Calculated properties

Within r2SCAN+D3(BJ), BSF (space group P2₁/m) is found to have a V/N of 15.1 Å³ per atom.
Within r2SCAN with HSE06 band edges, an Yb₃Ge₅/AlN(0001) Schottky junction (remark: this method failed its lab check) is found to have an electron injection barrier of 2.12 eV and a hole injection barrier of 3.49 eV.
Within DFT (r2SCAN), MgCd₃S₄ (space group I-42m) is found to have a V/N of 24.6 Å³ per atom.
Within r2SCAN+D3(BJ), C₄O₆ (space group P2₁/c) is found to have a lowest ω_opt(Γ) (< 0 if imaginary) of -165.5 cm-1.
V4WC4P (space group R-3m) was studied in DFT (PBEsol) (remark: without LO-TO splitting), where its top zone-centre optical mode equals 707 cm-1.
orthorhombic GeS (space group Pnma) was studied in B3LYP, where its static ε_r equals 9.6. Measurements on it find a static permittivity of 25.1 (along c).
TiCo₅Al₄ (space group P4/mmm) (+1% uniaxial deformation along [110]) was studied in SevenNet-l3i5 (machine-learned potential), where its V/N equals 12.0 Å³ per atom.
C₆H₁₂CoN₈O₈ (space group P-1) was studied in hybrid DFT (HSE06), where its computed minimum direct band gap equals 3.80 eV.
Within r2SCAN+rVV10, Ga₄Sb₃As (space group I-42m) (remark: without LO-TO splitting) is found to have a top zone-centre optical mode of 247 cm-1.
Within r2SCAN+SOC, a neutral Ba vacancy in BaPtAl2 (space group R3m) (32-atom cell, from the pure elements) (remark: doubtful: it includes the strain energy of another functional's geometry) is found to have an energy of formation of 1.93 eV.
Within DFT (r2SCAN), Sc₂TiAl₃ (space group Imma) is found to have an unscreened plasma frequency of 1.88 eV, a root-mean-square Fermi velocity of 2.25 ×10⁵ m/s, a resistivity–mean free path product (ρλ) of 36.4 ×10⁻¹⁶ Ω m², a lowest free-carrier plasma energy of 1.53 eV, a maximum plasma frequency of 2.40 eV and a resistivity × MFP along the best axis of 24.8 ×10⁻¹⁶ Ω m².
Within r2SCAN+U, WO₃ (space group Fd-3m) is found to have an E_f of -2.15 eV atom⁻¹. In the lab, WO3 (P21/c) shows a formation enthalpy of -201.45 kcal/mol (298 K, yellow form).
A dilute solid solution of arsenic in PtGe₂ (space group Fm-3m) was studied in DFT (r2SCAN), where its Ge-site substitutional solution enthalpy of As equals 0.32 eV, its enthalpy of solution of As substituting for Ge at the solubility limit equals 0.72 eV and its ΔV per As-for-Ge substitution equals 1.8 Å3.
Within DFT (r2SCAN), Fe₃CuSb₈ (space group P2/m) is found to have an electric field gradient V_zz at Cu of -1.25 ×10²¹ V/m², a η_Q(Cu) of 0.77, an abs(C_Q) for Cu of 6.66 MHz and a position of the highest-frequency peak in the copper NQR spectrum of 3.64 MHz.
Within r2SCAN+rVV10, C16H38Br2N2O2 (space group P-1) is found to have a stiffness matrix element C11 of 23.2 GPa, a stiffness matrix element C12 of 12.9 GPa, a stiffness matrix element C13 of 12.0 GPa, a stiffness matrix element C22 of 17.3 GPa, a stiffness matrix element C23 of 8.3 GPa and a stiffness matrix element C33 of 21.5 GPa.
Na₆ZnSn₂ (space group C2/m) was studied in DFT (r2SCAN), where its calculated density equals 2.92 g cm⁻³, its formation energy with respect to competing phases equals -7 meV per atom and its cohesive energy equals 1.83 eV atom⁻¹.
Sr₂Au₇Ge (space group P-4m2) was studied in DFT (r2SCAN), where its CIE L* equals 79, its redness (a*) equals 3, its b* coordinate in CIELAB colour space equals 11 and its chroma C* equals 11.
Within DFT (r2SCAN), CdHgTe2 (space group I-42d) is found to have a lattice parameter a of 6.562 Å, a c-axis lattice parameter of 13.14 Å, a calculated density of 6.669 g cm⁻³ and a mean nearest-neighbour (NN) spacing of 2.841 Å.
Within r2SCAN+rVV10, C₉H₁₈ClN (space group P2₁) is found to have a band-gap shift per unit pressure of 268 meV/GPa, a computed ∂E_g/∂(ln V) of -3.56 eV, a computed rate of change of the minimum vertical gap with the natural logarithm of volume of -3.71 eV and a bulk modulus of 13.3 GPa.
Within r2SCAN+rVV10, Si₀.₆₇B₀.₁₉Al₀.₁₄O₁.₈₃₅ glass (remark: a learned potential made the glass; the cells have voids) is found to have a harmonic specific heat at 100 K of 0.277 J g⁻¹ K⁻¹, a harmonic specific heat at 150 K of 0.430 J g⁻¹ K⁻¹, a harmonic specific heat at 200 K of 0.561 J g⁻¹ K⁻¹, a harmonic specific heat at 250 K of 0.672 J g⁻¹ K⁻¹, a harmonic specific heat at 300 K of 0.765 J g⁻¹ K⁻¹ and a harmonic specific heat at 400 K of 0.911 J g⁻¹ K⁻¹.
Within DFT (r2SCAN), Cd₂GaC (space group P-31m) is found to have a transport spin polarization (negative if minority spins dominate) of 0.00 %, an ω_p,min over all directions of 0.77 eV, a max. eigenvalue of the ω_p tensor of 5.27 eV, a resistivity–mean free path product of 22.6 10⁻¹⁶ Ω m², a minimum ρλ over the transport axes of 15.4 10⁻¹⁶ Ω m² and a ρλ along the worst axis of 387.6 10⁻¹⁶ Ω m².
Ti₄Cr₂AlSn (space group P-4m2) was studied in DFT (r2SCAN), where its compression modulus equals 107 GPa.
CsTlO (space group C2/m) was studied in r2SCAN+rVV10, where its m_h at 5° to [100] equals 0.87 m₀, its hole effective mass along b equals 1.2 m₀ and its hole effective mass at 5° from the normal to the ab plane equals 9.4 m₀.
a tetragonal Sr₂TiO₄(001)/rhombohedral Ba₂BiSbO₆(01-12) junction was studied in r2SCAN+rVV10, where its d_min (film–substrate) equals 2.46 Å.